Calculated properties

rock-salt CaTe in Fm-3m, on the r2SCAN+rVV10 structure; r²SCAN0; calculated band gap 3.21 eV [experiment: optical gap 4.1 eV]
K2BiScTe4 in P2/m; r²SCAN+rVV10 shifted to the HSE06 gap; refractive index at long wavelengths 2.98; electronic permittivity 8.89; refractive index at 589 nm 3.88; birefringence at long wavelengths 0.449; birefringence at 589 nm 1.206; onset of direct absorption at 1 per μm 2.17 eV
NiIr3 in Pmmm; DFT-r2SCAN; elastic constant (C11) 633 GPa; elastic constant (C12) 221 GPa; elastic constant (C13) 161 GPa; elastic constant (C22) 506 GPa; elastic constant (C23) 239 GPa; elastic constant (C33) 589 GPa
Dy2ReC2 in Pnma; DFT-r2SCAN; field gradient Vzz (Re) -45.4 ×10²¹ V/m²; field gradient's asymmetry (Re) 0.73; quadrupole coupling size (Re) 2129 MHz; highest NQR line (Re) 589 MHz